CaTeF6 [C2/m, monoclinic]
functional: r2SCAN
volume per atom: 19.5 Å³/atom

GeSb2Se4 [R3m, rhombohedral]
functional: r²SCAN+rVV10
shear modulus μ: 23.2 GPa
modulus of elasticity: 57.4 GPa
Poisson's ratio σ: 0.24
density: 5.78 g/cc
inverse volume compressibility: 32.7 GPa
universal anisotropy: 1.7

Mg2Ga2S5 [P-3m1, trigonal], at 600 K
functional: r²SCAN+rVV10
phonon frequency below which 50% of the heat is carried: 79 cm-1
phonon frequency below which 90% of the heat is carried: 151 cm-1

CuInGeS4 [I-4, tetragonal], neutral In vacancy defect (v_In), In-rich
functional: r2SCAN
ΔE_f without atomic relaxation: 4.59 eV

PbLa3O6 [R-3, rhombohedral]
functional: r2SCAN
electron effective mass m*: 1.80 m0

Sc2Rh2GaAl3 [Cm, monoclinic]
functional: r2SCAN
EFG V_zz (Ga): 4.32 ×10²¹ V/m²
asymmetry parameter of the electric field gradient at Ga: 0.04
magnitude of the Ga quadrupole coupling constant: 17.9 MHz
highest-frequency Ga NQR line: 8.94 MHz

GaNb3O9 [Pmc21, orthorhombic], hole transport
functional: HSE06 + spin-orbit coupling
highest power factor normalised by the relaxation time at 300 K: 14 ×10¹⁰ W/(m K² s)
highest power factor normalised by the relaxation time at 600 K: 21 ×10¹⁰ W/(m K² s)
highest power factor normalised by the relaxation time at 900 K: 25 ×10¹⁰ W/(m K² s)

Ca6In5Bi [Cmmm, orthorhombic]
functional: r2SCAN
enthalpy of formation: -0.63 eV atom⁻¹

La7ScAl8O24 [Pm-3m]
functional: r2SCAN
density: 6.28 g/cc

ML GaTe on a graphite electrode
functional: r²SCAN+rVV10
unrelaxed separation energy per unit area: 0.267 J m⁻²
interlayer distance: 3.65 Å
WF of the contact: 4.31 eV
vacuum level change (sheet-covered minus bare surface): 0.254 eV

ABW-type RbAlSiO4, at 300 K
functional: r2SCAN
thermal-conductivity-weighted median phonon group velocity: 2.4 km/s

MnFeCoGa [Pmmm]
functional: r²SCAN + spin-orbit coupling
MAE density: 1.81 MJ/m³
anisotropy energy E_ani: 0.19 meV per magnetic atom
hardness parameter κ: 0.87
upper limit of the energy product: 598 kJ/m³
magnetization due to electron spin: 1.73 T
lab value: MnFeCoGa (F-43m): saturation moment per atom 0.8 μB (5 K, SQUID magnetometry)

Mn3Ir [P63/mmc]
functional: r2SCAN
shear modulus μ: 55.5 GPa
Poisson's ratio σ: 0.32
density: 10.5 g/cc
inverse volume compressibility: 136 GPa
universal anisotropy: 0.63
lab value: Mn3Ir (L12 (AuCu3 type), Pm-3m): density 11070 kg/m³

hexagonal TaB2(0001)/monoclinic LaTaO4(100) interface
functional: r²SCAN+rVV10
remark: this method failed a lab check: work of separation
separation work: 1.62 J m⁻²

PdHf2S4 [C2/m]
functional: HSE06 with spin-orbit coupling
calculated band gap: 1.11 eV

Sr2Au2Bi [P4/mbm, tetragonal]
functional: r²SCAN+rVV10
ε_2^inter(3 eV): 7.1
ε_2^inter(5 eV): 5.5

CsFe2Se3 [Cmcm], (110) surface, ending in Se over Cs
functional: r²SCAN+rVV10
mean tensile surface stress (τ_11 + τ_22)/2: 0.1 N/m

CsC6HO4Cl2·2H2O [P21/c, monoclinic]
functional: r²SCAN+rVV10
first-neighbor distance r(H–O): 0.97 Å
first-neighbor distance r(C–O): 1.23 Å
minimum C–C interatomic distance: 1.37 Å
first-neighbor distance r(C–Cl): 1.73 Å
first-neighbor distance r(Cs–O): 3.03 Å

La2ScIr4As3 [P-4m2, tetragonal]
functional: r2SCAN
first-neighbor distance r(Ir–As): 2.46 Å
first-neighbor distance r(Sc–Ir): 2.65 Å
first-neighbor distance r(La–As): 3.17 Å

zinc(II) selenide [P42/mnm, tetragonal]
functional: r²SCAN+D3(BJ)
volume per atom: 23.5 Å³/atom
lab value: ZnSe (F-43m): volume 22.76 Å³/atom (diffraction)

Ba2(OH)2ICl [P3m1, trigonal]
functional: r2SCAN
Ba 5p electron count per atom (filled states): 5.9
occupied Ba 5p band centre relative to the VBM: -11.12 eV
O 2p electron count per atom (filled states): 5.3
occupied O 2p band centre relative to the VBM: -2.34 eV
H 1s electron count per atom (filled states): 0.3
occupied H 1s band centre relative to the VBM: -4.97 eV

LaRh2GeSi [I4mm, tetragonal]
functional: r2SCAN
volume per atom: 18.1 Å³/atom

C14 YMg2
functional: r2SCAN
Drude plasma energy: 3.3 eV
rms Fermi velocity: 0.35 ×10⁶ m/s
Fermi-level density of states g(E_F) summed over spin: 0.87 per eV per atom
electron-phonon interaction constant λ_el-ph: 0.36
transport e-ph coupling strength (λ_tr): 0.37
phonon energy ħω where cumulative λ_tr(ω) reaches λ_tr/2: 12 meV

MgTe2 [Pnnm], (101) surface
functional: r²SCAN+rVV10
γ_surf: 0.36 J m⁻²